Li-doped CuI (10^17.3 cm⁻³) grown at 350 °C with an anion share of 0.8
functional: VASP (PBEsol with hybrid band edges)
base-10 logarithm of the hole concentration per cm³: 19.21
log10 of the compensating charge density in cm⁻³: 18.07
log₁₀(solubility/cm⁻³): 21.44
dopant chemical potential relative to saturation: -0.512 eV

Zr7O9F10 (Pbam)
functional: DFT-r2SCAN
ε_inf: 3.50

ScPd2Al (Fm-3m), on the lattice of ScPd2Sn
functional: DFT-PBEsol
lowest optical-branch frequency at the BZ center (negative for an imaginary mode): 68.46 cm⁻¹

Te4O11F2 (C2/c)
functional: DFT-HSE06
K_HSE06: 101 GPa
shear modulus (HSE06): 87 GPa
modulus of elasticity (HSE06): 202 GPa

Zr3Ni2PdAl3 (P-62m)
functional: DFT-r2SCAN
E_form: -0.70 eV atom⁻¹

Mn3Ni4Al (I4/mmm)
functional: DFT-PBEsol
volume per atom: 11.3 Å³/atom

LiAlF4 (I-4m2)
functional: DFT-r2SCAN
E_form: -3.63 eV atom⁻¹

KF3 (I4/mcm)
functional: DFT-r2SCAN
density: 2.55 g/cm^3
cohesive energy (E_coh): 2.42 eV atom⁻¹

cubic Rb2GeF6
functional: DFT-r2SCAN
volume per atom: 17.1 Å³/atom
expt.: Rb2GeF6 (P63mc): volume = 16.35 Å³/atom (diffraction)

Li4RhO4 (P42/mnm)
functional: DFT-r2SCAN
density: 3.29 g/cm^3
E_hull (compound itself excluded from the hull): 164 meV per atom
cohesive energy (E_coh): 4.12 eV atom⁻¹

PbS2 (P42/mnm)
functional: DFT-PBEsol
lowest optical-branch frequency at the BZ center (negative for an imaginary mode): -84.09 cm⁻¹

Ti2Nb3Ni4Ir11 (P4/mmm)
functional: DFT-r2SCAN
density: 16.21 g/cm^3
E_hull (compound itself excluded from the hull): 24 meV per atom
cohesive energy (E_coh): 6.90 eV atom⁻¹
DOS at the Fermi level: 0.52 per eV per atom